First-principles data

| formula | symmetry | method | remark | calculated energy gap [eV] | measured |
|---|---|---|---|---|---|
| PrB₆ | Pm3̄m, #221 | BEEF-vdW | 4f levels left out | 0.00 | - |
| SrFeNb₂N₄ | Cmcm, #63 | HSE | - | 0.00 | - |
| MnFe6Ge6 | P6/mmm | r²SCAN | - | 0.00 | - |
| X2 phase Y₂SiO₅ | - | GGA-PBE | - | 4.83 | optical gap 6.69 eV (8 K) |